Simulation summary

At the DFT (PBEsol) level, Ba₂MoWO₈ (I4̄) shows a polycrystalline shear modulus in the Voigt-Reuss-Hill approximation of 25.15 GPa, a Young's modulus (Voigt–Reuss–Hill average) of 66.64 GPa, a Γ-point frequency of the computational cell's topmost phonon branch of 918.5 1/cm, a ΔH_mix relative to BaMoO₄ (I41/a) and BaWO₄ (I41/a) of 0.189 meV atom⁻¹, a ν (Hill average) of 0.325 and a longitudinal wave speed c_L in a polycrystal of 4.103 km/s. Experiment gives ZnF2 (P42/mnm) a shear modulus of 39.4 GPa, a C11 of 125.5 GPa, a C12 of 91.8 GPa and a C13 of 83 GPa. At the DFT (PBEsol) level, rutile ZnF₂ (P4₂/mnm) shows a polycrystalline shear modulus in the Voigt-Reuss-Hill approximation of 35.33 GPa, a Young's modulus (Voigt–Reuss–Hill average) of 95.96 GPa, a C11 of 126.5 GPa, a C12 of 99.48 GPa and a C13 of 95.10 GPa. According to PET-OMat-S (machine-learned potential), Zr₂VRu₃Si₃ (Amm2) has a polycrystalline shear modulus in the Voigt-Reuss-Hill approximation of 94.47 GPa and a Young's modulus (Voigt–Reuss–Hill average) of 242.6 GPa. According to PET-OMat-S (machine-learned potential), InAl₂PAs₂ (I4̄m2) has a polycrystalline shear modulus in the Voigt-Reuss-Hill approximation of 35.00 GPa, a Young's modulus (Voigt–Reuss–Hill average) of 88.90 GPa, a C11 of 118.9 GPa, a C12 of 27.19 GPa, a C13 of 48.49 GPa and a C33 of 93.80 GPa. Measurements on Au (Fm-3m) at ambient pressure find a shear modulus of 27 GPa, a C11 of 196 GPa (single crystal), a C12 of 157 GPa (single crystal, 298 K, adiabatic) and a Poisson's ratio of 0.43. Measurements on Au (fcc, Fm-3m) at ambient pressure find a Young's modulus of 81 GPa and a C44 of 42 GPa (298 K). At the PET-OMAD-S (machine-learned potential) level, fcc Au (at 6 GPa) shows a polycrystalline shear modulus in the Voigt-Reuss-Hill approximation of 24.46 GPa, a Young's modulus (Voigt–Reuss–Hill average) of 70.46 GPa, a C11 of 215.5 GPa, a C12 of 188.0 GPa, a C44 of 35.95 GPa and a ν (Hill average) of 0.440. At the PET-OMAD-S (machine-learned potential) level, Zr₂Rh₄AlPb (R3̄m) shows a polycrystalline shear modulus in the Voigt-Reuss-Hill approximation of 27.51 GPa, a Young's modulus (Voigt–Reuss–Hill average) of 77.95 GPa, a C11 of 248.4 GPa, a C12 of 148.2 GPa, a C13 of 115.5 GPa and a C33 of 180.5 GPa. As measured, LiF (Fm-3m) has a shear modulus of 51.5 GPa (isotropic-solid value), a Young's modulus of 118.64 GPa (NaCl structure, polycrystal, 298 K, Voigt-Reuss-Hill average of single-crystal constants, from single-crystal elastic constants), a C11 of 111.2 GPa (single crystal, 300 K), a C12 of 42 GPa (single crystal, 300 K), a C44 of 63.33 GPa (300 K) and a Poisson's ratio of 0.214. At the PET-OMAD-S (machine-learned potential) level, rock salt LiF shows a polycrystalline shear modulus in the Voigt-Reuss-Hill approximation of 56.24 GPa, a Young's modulus (Voigt–Reuss–Hill average) of 138.4 GPa, a C11 of 143.3 GPa, a C12 of 56.75 GPa, a C44 of 67.01 GPa and a ν (Hill average) of 0.231. According to PET-OMAD-S (machine-learned potential), RbK₃Br₄ (Pm3̄m) has a polycrystalline shear modulus in the Voigt-Reuss-Hill approximation of 7.59 GPa, a Young's modulus (Voigt–Reuss–Hill average) of 19.43 GPa, a Γ-point frequency of the computational cell's topmost phonon branch of 110.3 1/cm, a ΔH_mix relative to KBr (Fm3̄m) and RbBr (Fm3̄m) of 5.751 meV atom⁻¹, a ν (Hill average) of 0.281 and a longitudinal wave speed c_L in a polycrystal of 2.896 km/s. At the PET-OMAD-S (machine-learned potential) level, CaCu₅ (P6/mmm) shows a polycrystalline shear modulus in the Voigt-Reuss-Hill approximation of 44.40 GPa, a Young's modulus (Voigt–Reuss–Hill average) of 115.8 GPa, a C11 of 144.1 GPa, a C12 of 65.43 GPa, a C13 of 71.57 GPa and a C33 of 187.2 GPa. According to PET-OMAD-S (machine-learned potential), AgPd₃ (Pm3̄m) has a polycrystalline shear modulus in the Voigt-Reuss-Hill approximation of 42.69 GPa, a Young's modulus (Voigt–Reuss–Hill average) of 117.5 GPa, a Γ-point frequency of the computational cell's topmost phonon branch of 216.5 1/cm, an alloy formation energy referenced to the Fm3̄m phases of silver and palladium of 2.956 meV atom⁻¹, a ν (Hill average) of 0.376 and a longitudinal wave speed c_L in a polycrystal of 4.267 km/s. In the lab, unstrained GaSb (F-43m) shows a longitudinal speed of sound of 4.26 km/s (298 K). In the lab, unstrained GaSb (sphalerite, F-43m) shows a Young's modulus of 76 GPa and a Poisson's ratio of 0.3. In the lab, unstrained GaSb (zincblende, F-43m) shows a shear modulus of 35.4 GPa (isotropic polycrystal average). According to DFT (PBEsol), cubic GaSb (-1% biaxial strain in the (001) plane) has a polycrystalline shear modulus in the Voigt-Reuss-Hill approximation of 31.31 GPa, a Young's modulus (Voigt–Reuss–Hill average) of 78.94 GPa, a strain energy of 1.670 meV atom⁻¹, a mean in-plane normal stress in the tension-positive convention of -0.876 GPa, a ν (Hill average) of 0.261 and a longitudinal wave speed c_L in a polycrystal of 4.139 km/s. According to PET-OMat-S (machine-learned potential), Ga₂AlSbAs₂ (I4̄m2) has a polycrystalline shear modulus in the Voigt-Reuss-Hill approximation of 33.92 GPa, a Young's modulus (Voigt–Reuss–Hill average) of 84.63 GPa, a C11 of 107.0 GPa, a C12 of 21.37 GPa, a C13 of 40.40 GPa and a C33 of 84.23 GPa.